compound, symmetry, case, theory, remark, atomic volume [A^3/atom], experimental value
monoclinic Ba(IO3)2·H2O, "C2/c, #15", on the r2SCAN structure, AFQMC, "in a supercell of 24 atoms, carried to the infinite crystal by the RPA", 14.8, volume 14.91 Å³/atom (diffraction)
Ni3In, P63/mmc, +4.5% biaxial strain in the (11-20) plane, DFT-PBEsol, -, 13.2, -
rhombohedral Th2SbTe, "R-3m, #166", -, DFT (r2SCAN), -, 32.0, -
tetragonal Ti5Rh3, "P4/mmm, #123", -, MACE-MPA-0 (machine-learned potential), -, 15.2, -
rhombohedral Tl2InNpI6, "R3, #146", -, r2SCAN+rVV10, -, 45.8, -
monoclinic KSnF5, "C2/c, #15", -, DFT (r2SCAN), -, 19.2, -
triclinic SrI3, "P-1, #2", -, r2SCAN+rVV10, -, 42.6, -
monoclinic SrBe(PO4)(OH), "P2_1/c, #14", -, hybrid DFT (HSE06), -, 11.5, -
orthorhombic NaNO2 (sodium nitrite), "Imm2, #44", -, hybrid DFT (HSE06), -, 13.5, volume 13.83 Å³/atom (diffraction)
tetragonal ZrNiGe4, "P4/mmm, #123", -2% biaxial strain in the (001) plane, MACE-MPA-0 (machine-learned potential), doubtful: it relaxed to a cell whose proportions differ from the given one's by over 8%, 18.4, -
rhombohedral Ti2Fe2Ir2ZnSi, "R-3m, #166", -, DFT (r2SCAN), -, 12.8, -
tetragonal SrYSe2F, "P4/nmm, #129", -, DFT (r2SCAN), -, 24.3, -